Computed values

yttrium vanadate in P2$_1$/c by HSE06 -> calculated VBM–CBM gap 4.9 eV; vs measured: YVO4 (I41/amd): band gap = 3.8 eV
FeLi$_2$F$_5$ in Cmcm by HSE06 -> calculated VBM–CBM gap 5.1 eV
indium pyrosilicate in C2/m by HSE06 -> calculated VBM–CBM gap 4.7 eV
GdH3 in P63/mmc by HSE06 -> calculated VBM–CBM gap 0.2 eV; vs measured: GdH3 (P-3c1): optical gap = 2.55 eV (at an unstated temperature, by optical transmission, on a film)
Sc$_3$MnO$_7$ in P2$_1$ by HSE06 -> calculated VBM–CBM gap 1.7 eV
CrLi$_4$F$_7$ in F$\bar{4}$3m by HSE06 -> calculated VBM–CBM gap 5.7 eV
YSrCsCl$_6$ in P312 by HSE06 -> calculated VBM–CBM gap 6.9 eV
Ga$_2$CuY$_3$ in Pnma by r2SCAN -> calculated VBM–CBM gap 0.0 eV